Compound & Space group & Case & measured & Method & Remark & Result \\
\hline
YCo$_{5}$(10$\bar{1}$0) on scandium digermanide (001) & - & - & - & r2SCAN+rVV10 & - & work of separation 3.50 J/m²; shortest distance across 2.35 Å; contact potential 0.64 eV \\
orthorhombic HoAuAl intermetallic & Pnma & - & - & r²SCAN & 4f levels left out & calculated band gap 0.00 eV \\
triclinic C$_{15}$H$_{13}$NO$_{5}$ & P1 & - & - & r2SCAN+rVV10 & - & electron mass (along b) 7.4 m_e \\
hexagonal barium selenide & P6$_{3}$mc & - & BaSe (Fm-3m): band gap 3.6 eV & HSE & - & calculated band gap 3.11 eV \\
triclinic C$_{10}$H$_{8}$Cl$_{2}$N$_{2}$S$_{2}$Si & P$\bar{1}$ & - & - & r2SCAN+rVV10 & - & field gradient Vzz (Si) -1.80 ×10²¹ V/m²; field gradient's asymmetry (Si) 0.21 \\
triclinic copper(II) hexafluorotitanate & P$\bar{1}$ & - & - & HSE & - & calculated band gap 4.52 eV \\
Na3CaYS4 & P-43m & - & - & GGA-PBEsol & - & static dielectric constant 7.3 \\
monoclinic Sr$_{3}$MoO$_{6}$ (strontium molybdenum oxide) & P2$_{1}$/c & hole carriers & - & r2SCAN with spin–orbit coupling & The holes are so heavy that they may hop rather than move in bands, which the calculation assumes & highest power factor over relaxation time (300 K) 15 ×10¹⁰ W/(m K² s); highest power factor over relaxation time (600 K) 16 ×10¹⁰ W/(m K² s); highest power factor over relaxation time (900 K) 16 ×10¹⁰ W/(m K² s) \\
orthorhombic indium monofluoride & Pnma & - & - & r2SCAN+rVV10 & - & field gradient Vzz (In) -11.0 ×10²¹ V/m²; field gradient's asymmetry (In) 0.37; quadrupole coupling size (In) 206 MHz; highest NQR line (In) 34.0 MHz; field gradient Vzz (F) -4.38 ×10²¹ V/m²; field gradient's asymmetry (F) 0.49 \\
rhombohedral Sc$_{3}$HfFe$_{8}$ intermetallic & R3m & - & - & r²SCAN & - & volume 14.5 Å³ per atom \\
monoclinic Cu$_{2}$Al$_{2}$SeS$_{3}$ & C2 & - & - & r²SCAN & - & bulk over shear modulus 2.30; longitudinal sound speed 5.85 km/s; transverse sound speed 3.07 km/s; mean sound speed 3.43 km/s; Debye temperature 382 K; minimum lattice thermal conductivity 0.93 W/(m K) \\
hexagonal Ba$_{2}$PdCuSb$_{2}$ (barium palladium copper antimonide) & P$\bar{6}$m2 & - & - & r2SCAN+rVV10 & - & absorption of a small sphere in water (400 to 700 nm) 19 μm²/μm³; absorption of a small sphere in water (700 to 1350 nm) 8.4 μm²/μm³ \\
hexagonal Sc$_{2}$AsBi & P6$_{3}$/mmc & pressure: 1.5 GPa & - & LDA & - & volume 21.8 Å³ per atom \\
hexagonal CaPd$_{3}$Si$_{2}$ (calcium palladium silicide) & P6/mmm & - & - & r²SCAN & - & interband ε2 (0.5 eV) 50; interband ε2 (0.75 eV) 33; interband ε2 (1 eV) 28; interband ε2 (1.25 eV) 23; interband ε2 (1.5 eV) 18; interband ε2 (2 eV) 9.8 \\
monoclinic Cu$_{2}$ZnSiSe$_{3}$S & Cm & - & - & HSE & - & volume 20.6 Å³ per atom \\
InAsSe & Pnma & - & - & HSE & - & calculated least direct gap 1.27 eV \\
Sr2SnO4 & P42/ncm & electrons & - & HSE06 with spin–orbit coupling & - & highest power factor over relaxation time (300 K) 2.6 ×10¹⁰ W/(m K² s); highest power factor over relaxation time (600 K) 7.3 ×10¹⁰ W/(m K² s); highest power factor over relaxation time (900 K) 13 ×10¹⁰ W/(m K² s) \\
tetragonal Rb$_{2}$SBr$_{4}$ & I4/mmm & [100], [001] shear strain component = +4.5% & - & PBEsol+D3 & - & energy relative to the unstrained cell 1.661 meV/atom; shear stress 0.340 GPa \\
YSc4Ru5 & P4/mmm & - & - & r²SCAN & - & reflectance (450 nm) 38 %; reflectance (550 nm) 43 %; reflectance (633 nm) 35 %; reflectance (650 nm) 33 % \\
monoclinic Fe$_{6}$AlTi$_{4}$O$_{16}$(AsO$_{4}$) & C2 & - & - & r2SCAN+U & - & shear modulus 50 GPa; Young's modulus 132 GPa \\
monoclinic Ba$_{2}$CoTeO$_{6}$ & C2/m & - & - & HSE & - & formation energy -2.04 eV per atom \\
hexagonal germanium(IV) sulfide & P6$_{3}$mc & - & GeS2 (I-42d): volume 22.88 Å³/atom (diffraction) & HSE06+D3 & - & volume 18.8 Å³ per atom \\
wurtzite-derived zinc silicon nitride & - & neutral $\mathrm{V_{Zn}}$, Zn-rich regime & - & r²SCAN & - & unrelaxed formation energy 5.65 eV; change of net moment 2 μB \\
tetragonal Sc$_{2}$MoRu$_{5}$B$_{2}$ (scandium molybdenum ruthenium boride) & P4/mbm & - & - & r²SCAN & - & states at the Fermi level per eV per atom of its element (Sc 3d) 0.33; states at the Fermi level per eV per atom of its element (Mo 4d) 0.41; states at the Fermi level per eV per atom of its element (Ru 4d) 0.70; states at the Fermi level per eV per atom of its element (B 2p) 0.21 \\